Simulation summary

At the DFT-PBEsol level, Au$_{2}$O$_{4}$Pd (Cmmm) shows a total magnetic moment per atom of 0.00 Bohr magnetons per atom. According to r2SCAN+U, PuVO4 (I41/amd) has a total magnetic moment per atom of 0.00 Bohr magnetons per atom. At the r2SCAN+rVV10 level, Ca$_{2}$I$_{6}$Th (C2/m) shows a total magnetic moment per atom of 0.00 Bohr magnetons per atom. According to r2SCAN+rVV10, FeMnRbS$_{3}$ (C222$_{1}$) has a total magnetic moment per atom of 0.00 Bohr magnetons per atom. According to r2SCAN+rVV10, I$_{6}$Na$_{2}$Tc (C2/m) has a total magnetic moment per atom of 0.00 Bohr magnetons per atom. At the r2SCAN+rVV10 level, Cl$_{5}$CsSn$_{2}$ (I4/mcm) shows a total magnetic moment per atom of 0.00 Bohr magnetons per atom. At the r2SCAN+U level, Li$_{2}$Ni$_{3}$O$_{8}$Te (C2/m) shows a total magnetic moment per atom of 0.00 Bohr magnetons per atom. Measurements on CoRh2Sn (I4/mmm) find a saturation moment per atom of 0.61 μB. At the DFT-r2SCAN level, CoRh$_{2}$Sn (I4/mmm) shows a total magnetic moment per atom of 0.69 Bohr magnetons per atom. According to DFT-PBE, Ca$_{4}$GdMg$_{4}$ (I4/mmm) has a total magnetic moment per atom of 0.00 Bohr magnetons per atom. According to DFT-r2SCAN, Ag$_{2}$As$_{2}$Th (P$\bar{3}$m1) has a total magnetic moment per atom of 0.00 Bohr magnetons per atom. According to optB86b-vdW, Br$_{2}$I$_{2}$Se$_{8}$ (P1) has a total magnetic moment per atom of 0.00 Bohr magnetons per atom. At the DFT-PBE level, L10 RhTi shows a total magnetic moment per atom of 0.00 Bohr magnetons per atom. According to DFT-HSE06, HfO$_{4}$Zr (P$\bar{4}$m2) has a total magnetic moment per atom of 0.00 Bohr magnetons per atom. At the r2SCAN+D4 level, (C$_{4}$H$_{8}$O$_{2}$)(C$_{2}$I$_{2}$) (C2/m) shows a total magnetic moment per atom of 0.00 Bohr magnetons per atom. At the r2SCAN+rVV10 level, Li3Ca2MgAs3 (R3m) shows a total magnetic moment per atom of 0.00 Bohr magnetons per atom. According to DFT-r2SCAN, As$_{2}$Li$_{5}$Rb (R$\bar{3}$m) has a total magnetic moment per atom of 0.00 Bohr magnetons per atom.